When Sc$_4$Mg$_3$Co (P4/mmm) is calculated with r2SCAN (remark: metallic, and in good metals electrons carry most of the heat), the K/G is 1.65, the compressional wave velocity is 5.85 km s⁻¹, the shear sound velocity is 3.39 km s⁻¹, the Debye sound velocity v$_D$ is 3.76 km s⁻¹, the θ$_D$ is 403 K and the κ$_{min}$ is 0.91 W/(m·K).
We ran r2SCAN on TiRuIrGa (F$\bar{4}$3m) and found that its K/G is 1.85, its compressional wave velocity is 5.93 km s⁻¹, its shear sound velocity is 3.32 km s⁻¹, its Debye sound velocity v$_D$ is 3.69 km s⁻¹, its θ$_D$ is 456 K and its κ$_{min}$ is 1.2 W/(m·K).
We ran r2SCAN+U on K$_{14}$Fe$_4$O$_{13}$ (P2$_1$/c) and found that its K/G is 2.11, its compressional wave velocity is 5.12 km s⁻¹, its shear sound velocity is 2.76 km s⁻¹, its Debye sound velocity v$_D$ is 3.08 km s⁻¹, its θ$_D$ is 346 K and its κ$_{min}$ is 0.84 W/(m·K).
When rhombohedral Gd2Fe17 (R-3m) is calculated with r2SCAN (remark: metallic, and in good metals electrons carry most of the heat), the K/G is 1.85, the compressional wave velocity is 5.40 km s⁻¹, the shear sound velocity is 3.03 km s⁻¹, the Debye sound velocity v$_D$ is 3.37 km s⁻¹, the θ$_D$ is 418 K and the κ$_{min}$ is 1.1 W/(m·K).
When LaCu$_2$Al$_{10}$ (Fmmm) is calculated with r2SCAN (remark: metallic, and in good metals electrons carry most of the heat), the K/G is 2.05, the compressional wave velocity is 5.99 km s⁻¹, the shear sound velocity is 3.26 km s⁻¹, the Debye sound velocity v$_D$ is 3.63 km s⁻¹, the θ$_D$ is 423 K and the κ$_{min}$ is 1.1 W/(m·K).
We ran r2SCAN+U on Cu$_2$FeGaO$_4$ (P$\bar{3}$m1) and found that its K/G is 2.84, its compressional wave velocity is 6.46 km s⁻¹, its shear sound velocity is 3.16 km s⁻¹, its Debye sound velocity v$_D$ is 3.55 km s⁻¹, its θ$_D$ is 473 K and its κ$_{min}$ is 1.4 W/(m·K).
When MgNi2Bi4 (Cmcm) is calculated with r2SCAN+rVV10 (remark: metallic, and in good metals electrons carry most of the heat), the K/G is 2.07, the compressional wave velocity is 2.68 km s⁻¹, the shear sound velocity is 1.45 km s⁻¹, the Debye sound velocity v$_D$ is 1.62 km s⁻¹, the θ$_D$ is 167 K and the κ$_{min}$ is 0.37 W/(m·K).
When CuI (P$\bar{3}$m1) is calculated with r2SCAN+rVV10, the K/G is 2.10, the compressional wave velocity is 2.61 km s⁻¹, the shear sound velocity is 1.41 km s⁻¹, the Debye sound velocity v$_D$ is 1.57 km s⁻¹, the θ$_D$ is 158 K and the κ$_{min}$ is 0.34 W/(m·K). Experiment gives CuI (F-43m) a Debye temperature of 168 K (polycrystal, calorimetric, adiabatic calorimetry from 5 K). Experiment gives CuI (zincblende, F-43m) a longitudinal speed of sound of 2.797 km/s (single crystal, 300 K, Hill average of single-crystal constants, ultrasonic pulse).
We ran r2SCAN on AlZr$_4$Se$_8$ (F$\bar{4}$3m) (remark: metallic, and in good metals electrons carry most of the heat) and found that its K/G is 2.24, its compressional wave velocity is 4.27 km s⁻¹, its shear sound velocity is 2.26 km s⁻¹, its Debye sound velocity v$_D$ is 2.53 km s⁻¹, its θ$_D$ is 259 K and its κ$_{min}$ is 0.58 W/(m·K).
We ran r2SCAN on NdCuAl (P$\bar{6}$2m) (remark: metallic, and in good metals electrons carry most of the heat) and found that its K/G is 2.21, its compressional wave velocity is 4.39 km s⁻¹, its shear sound velocity is 2.33 km s⁻¹, its Debye sound velocity v$_D$ is 2.60 km s⁻¹, its θ$_D$ is 284 K and its κ$_{min}$ is 0.67 W/(m·K).
When MnCr$_2$MoO$_8$ (Cmmm) is calculated with r2SCAN+U (remark: metallic, and in good metals electrons carry most of the heat), the K/G is 2.09, the compressional wave velocity is 8.46 km s⁻¹, the shear sound velocity is 4.58 km s⁻¹, the Debye sound velocity v$_D$ is 5.11 km s⁻¹, the θ$_D$ is 705 K and the κ$_{min}$ is 2.1 W/(m·K).
We ran r2SCAN on Cs$_2$H$_2$SiP$_4$O$_{14}$ (P$\bar{1}$) and found that its K/G is 2.10, its compressional wave velocity is 3.56 km s⁻¹, its shear sound velocity is 1.92 km s⁻¹, its Debye sound velocity v$_D$ is 2.15 km s⁻¹, its θ$_D$ is 262 K and its κ$_{min}$ is 0.69 W/(m·K).